Simulation summary

Crystal, Symmetry, Case, expt., Theory, Remark, Result
Mo3ReS8, Pmm2, -, -, optB88-vdW, "doubtful: the average over energy may be far from the value at the Fermi level itself, and can even change the other way", DOS within ~0.4 eV of E_F 0.241 states/eV per atom
RuB2, Pmmn, -, -, PBEsol, -, DOS within ~0.4 eV of E_F 0.240 states/eV per atom; Drude plasma energy ħω_p averaged over directions 3.607 eV; (ρλ)_avg over directions 19.02 10⁻¹⁶ Ω m²
Mg3PbSe4, Pm-3m, -, -, PBEsol, -, DOS within ~0.4 eV of E_F 0.050 states/eV per atom; G_VRH 36.38 GPa; Hill-averaged Young's modulus 90.85 GPa; highest phonon frequency at q = 0 for the cell used in the calculation 168.2 cm^-1; ΔE_mix vs. Fm-3m PbSe and Fm-3m MgSe 108.6 meV/atom; polycrystalline Poisson's ratio ν (Hill average) 0.249
NbW3, Fm-3m, -, -, PBEsol, -, "DOS within ~0.4 eV of E_F 0.407 states/eV per atom; G_VRH 130.7 GPa; Hill-averaged Young's modulus 340.8 GPa; highest phonon frequency at q = 0 for the cell used in the calculation 246.8 cm^-1; mixing enthalpy (reference states: Nb and W, both in space group Im-3m) -70.27 meV/atom; polycrystalline Poisson's ratio ν (Hill average) 0.304"
PtNi3Si4, R3, -, -, PBEsol, -, DOS within ~0.4 eV of E_F 0.393 states/eV per atom
TaW, P4/nmm, 4 + 4 superlattice, -, r2SCAN, -, DOS within ~0.4 eV of E_F 0.645 states/eV per atom
TaMo, P4/nmm, 4 + 4 superlattice, -, PBE, -, DOS within ~0.4 eV of E_F 0.724 states/eV per atom
NbW2Mo, Pmmm, "Ta_Nb defect, with 25% tantalum", -, revPBE, -, DOS within ~0.4 eV of E_F 0.443 states/eV per atom
fcc Pt, -, -, -, PBE, doubtful, DOS within ~0.4 eV of E_F 1.562 states/eV per atom
AuCu3-type LaSn3, -, -, "Young's modulus = 64 GPa (nanoindentation), C11 = 70.5 GPa (295 K, inelastic neutron scattering), C12 = 42 GPa (295 K, inelastic neutron scattering), C44 = 33.5 GPa (295 K, inelastic neutron scattering)", PBEsol, -, DOS within ~0.4 eV of E_F 0.557 states/eV per atom; G_VRH 32.80 GPa; Hill-averaged Young's modulus 83.99 GPa; C11 93.90 GPa; C12 48.57 GPa; C44 42.03 GPa
LaPtSi, I41md, -, -, r2SCAN, -, DOS within ~0.4 eV of E_F 0.610 states/eV per atom
Si3Ge2Sn, P3m1, "neutral Si_Sn defect, 24 atoms/cell", -, RPBE, -, DOS within ~0.4 eV of E_F 0.068 states/eV per atom
MgPbS2, P4/mmm, -, -, PBEsol, -, DOS within ~0.4 eV of E_F 0.035 states/eV per atom; G_VRH 37.42 GPa; Hill-averaged Young's modulus 94.17 GPa; highest phonon frequency at q = 0 for the cell used in the calculation 209.6 cm^-1; polycrystalline Poisson's ratio ν (Hill average) 0.258; longitudinal wave speed c_L in a polycrystal 4.560 km s⁻¹
AlPb, P4/mmm, -, -, PBE, doubtful, DOS within ~0.4 eV of E_F 0.552 states/eV per atom
Ti3IrSi4, Pm, "Ga_Si defect (site 1 of 4), with 25% gallium", -, r2SCAN, "doubtful: the average over energy may be far from the value at the Fermi level itself, and can even change the other way", DOS within ~0.4 eV of E_F 0.482 states/eV per atom
VWO5, Pmm2, "(001) biaxial strain, ε = +4.5%", -, PBE, -, "DOS within ~0.4 eV of E_F 0.271 states/eV per atom; DOS spin polarization near E_F 31.69 %; maximum atom-resolved spin moment 0.683 μB; E(ε) − E(0) 64.43 meV/atom; average in-plane normal stress (+ tensile, − compressive) 16.02 GPa"
PbGe7, P3m1, "neutral V_Ge defect (site 2 of 7), 32 atoms/cell", -, LAK, doubtful, DOS within ~0.4 eV of E_F 0.218 states/eV per atom
Ir2GeSi, Pmm2, -, -, r2SCAN, -, DOS within ~0.4 eV of E_F 0.406 states/eV per atom
rock-salt NbC, Fm-3m, -, -, r2SCAN, -, DOS within ~0.4 eV of E_F 0.332 states/eV per atom
anti-CdI2-type Ti2O, P-3m1, "V substituting for Ti, 25% V", -, PBE, -, DOS within ~0.4 eV of E_F 0.601 states/eV per atom
HfTi3H8, I4/mmm, -, -, LDA, -, DOS within ~0.4 eV of E_F 0.417 states/eV per atom; ΔE_mix vs. I4/mmm TiH2 and I4/mmm HfH2 6.737 meV/atom
fcc Ag, -, -, -, WC+SOC, -, DOS within ~0.4 eV of E_F 0.292 states/eV per atom
ordered Hf0.5Ti0.5IrSi2, Pm, "Pd_Ir defect (site 1 of 2), 1-in-8 replacement", -, r2SCAN, -, DOS within ~0.4 eV of E_F 0.453 states/eV per atom
Rh2AlZn, P4/mmm, -, -, PBEsol, -, DOS within ~0.4 eV of E_F 0.327 states/eV per atom; G_VRH 104.5 GPa; Hill-averaged Young's modulus 268.6 GPa; highest phonon frequency at q = 0 for the cell used in the calculation 334.3 cm^-1; ΔE_mix vs. Pm-3m RhZn and Pm-3m RhAl -47.84 meV/atom; polycrystalline Poisson's ratio ν (Hill average) 0.286